{"formula": "Fe2CrGe", "sg": "I4/mmm", "xc": "HSE06", "calculated energy gap [eV]": 0.00}
{"formula": "hexagonal perovskite Ba5Nb4O15", "case": "on the r2SCAN structure", "xc": "evGW0", "calculated energy gap [eV]": 4.75, "experimental value": "band gap = 3.59 eV (powder, UV-vis diffuse reflectance)"}
{"formula": "WSnO4", "sg": "P213", "xc": "r²SCAN", "calculated energy gap [eV]": 3.85, "experimental value": "optical gap = 2.91 eV (β, powder, microcubes)"}
{"formula": "La3CdAlS7", "sg": "P63", "xc": "HSE06", "calculated energy gap [eV]": 3.36}
{"formula": "LuNbO4", "sg": "C2/m", "xc": "PBEsol", "calculated energy gap [eV]": 3.31}
{"formula": "SnHfSiGeO7", "sg": "P1", "case": "-3.6% uniaxial strain along [001]", "xc": "LAK", "calculated energy gap [eV]": 3.47}
{"formula": "LaCu2Sn2", "sg": "P4/nmm", "xc": "r²SCAN", "calculated energy gap [eV]": 0.00}
{"formula": "LiSnN", "sg": "P6_3mc", "xc": "r2SCANh", "calculated energy gap [eV]": 1.62}
{"formula": "CsBiCdBr6", "sg": "P312", "xc": "HSE06", "calculated energy gap [eV]": 4.40}
{"formula": "Ag2ZnI4", "sg": "Pmn2_1", "xc": "HSE06", "calculated energy gap [eV]": 3.20}
{"formula": "PHF2", "sg": "P212121", "xc": "HSE06", "calculated energy gap [eV]": 4.31}
{"formula": "MgV2O6", "sg": "C2/m", "xc": "HSE06", "calculated energy gap [eV]": 4.13}
{"formula": "NbVNi2", "sg": "Imma", "xc": "HSE06", "calculated energy gap [eV]": 0.00}
{"formula": "MgMn2Fe2(PO4)4", "sg": "Pm", "xc": "HSE06", "calculated energy gap [eV]": 0.05}
{"formula": "spinel MgAl5O7N", "sg": "R3m", "xc": "HSE06", "calculated energy gap [eV]": 5.78}
{"formula": "NdCu2GeP", "sg": "I4mm", "xc": "r²SCAN", "calculated energy gap [eV]": 0.00}
{"formula": "Sc6GeTe3S2", "sg": "C2/m", "xc": "HSE06", "calculated energy gap [eV]": 0.00}
{"formula": "KAuO2", "sg": "C2/m", "xc": "HSE06", "calculated energy gap [eV]": 3.03}
{"formula": "CaMg4Ge3", "sg": "P4/mmm", "xc": "HSE03", "calculated energy gap [eV]": 0.00}
{"formula": "CuHg2AlS4", "sg": "I-42m", "xc": "HSE06", "calculated energy gap [eV]": 1.41}
{"formula": "Ba5Bi2OSe", "sg": "P4/mmm", "xc": "HSE06", "calculated energy gap [eV]": 1.01}
{"formula": "LaTe2", "sg": "C2/m", "xc": "DD-RSH-CAM", "calculated energy gap [eV]": 0.86}
{"formula": "3R-AgScO2", "xc": "GW (G0W0@PBE)", "calculated energy gap [eV]": 3.46, "experimental value": "optical gap = 3.8 eV (powder, diffuse reflectance)"}
{"formula": "MnP3O9", "sg": "Pccn", "xc": "HSE06", "calculated energy gap [eV]": 3.14}
{"formula": "sulvanite-type Cu3VTe4", "xc": "DD-RSH-CAM with spin-orbit coupling", "calculated energy gap [eV]": 1.10}
{"formula": "K2CuAs", "sg": "Cmcm", "xc": "HSE06", "calculated energy gap [eV]": 1.88}
{"formula": "cubic double perovskite Ba2ScTaO6", "xc": "HSE06", "calculated energy gap [eV]": 4.67, "experimental value": "band gap = 4.66 eV (powder, diffuse reflectance)"}
{"formula": "RbCoTeO6", "sg": "P312", "xc": "HSE06", "calculated energy gap [eV]": 2.22}
{"formula": "Cu2Cd2Zn5GeS10", "sg": "C2", "xc": "DD-r2SCANH with spin-orbit coupling", "calculated energy gap [eV]": 2.34}
{"formula": "NaCuZnSiS4", "sg": "I-4", "xc": "HSE06", "calculated energy gap [eV]": 3.25}
{"formula": "InAl2N3", "sg": "P-3m1", "case": "+1% uniaxial strain along [1-100]", "xc": "rMS-RPBEl", "calculated energy gap [eV]": 2.61}
{"formula": "TlSrSmBr6", "sg": "P-31c", "xc": "HSE06", "remark": "4f levels left out", "calculated energy gap [eV]": 4.45}